{"formula": "TiTlCs₂OF₅", "sg": "I4mm", "xc": "r²SCAN", "energy above hull [meV/atom]": 0.0, "cohesive energy [eV/atom]": 4.60, "density [g/cm³]": 5.32, "formation energy with spin-orbit coupling [eV/atom]": -3.047}
{"formula": "TiHfCN", "sg": "R3m", "xc": "r²SCAN", "plasma frequency [eV]": 6.10, "rms Fermi velocity [×10⁵ m/s]": 7.21, "resistivity times mean free path [×10⁻¹⁶ Ω m²]": 9.89, "lowest plasma frequency [eV]": 6.06, "highest plasma frequency [eV]": 6.12, "resistivity times mean free path along best axis [×10⁻¹⁶ Ω m²]": 9.81}
{"formula": "RhP3", "sg": "Im-3", "case": "Sb substituting for P, 1 in 24", "xc": "TPSS", "density of states within about 0.4 eV of the Fermi level [states/eV per atom]": 0.131}
{"formula": "WBa₃O₆", "sg": "Fm-3m", "case": "n-type carriers", "xc": "r2SCAN+SOC", "Seebeck coefficient at 300 K (doping 1e+18 per cm³) [μV/K]": -565, "Seebeck coefficient at 300 K (doping 1e+19 per cm³) [μV/K]": -368, "Seebeck coefficient at 300 K (doping 1e+20 per cm³) [μV/K]": -181, "Seebeck coefficient at 300 K (doping 1e+21 per cm³) [μV/K]": -54}
{"formula": "Ba2NH", "sg": "P-3m1", "lab value": "Ba2NH (R-3m): volume 23.97 Å³/atom (293 K, diffraction)", "xc": "HSE06", "volume [Å³/atom]": 23}
{"formula": "a-Ge₂Ta₂O₉–GaN interface", "xc": "r²SCAN", "remark": "a learned potential made the glass", "insulator density [g/cm³]": 5.073, "insulator's optical permittivity": 3.100}
{"formula": "V₂H", "sg": "P4₂/mnm", "xc": "r2SCANh", "net magnetic moment [μB/atom]": 0.1}
{"formula": "CdFe2I8", "sg": "C2/m", "xc": "r2SCAN+U+rVV10", "distance to the next valence band of its spin [eV]": 0.00}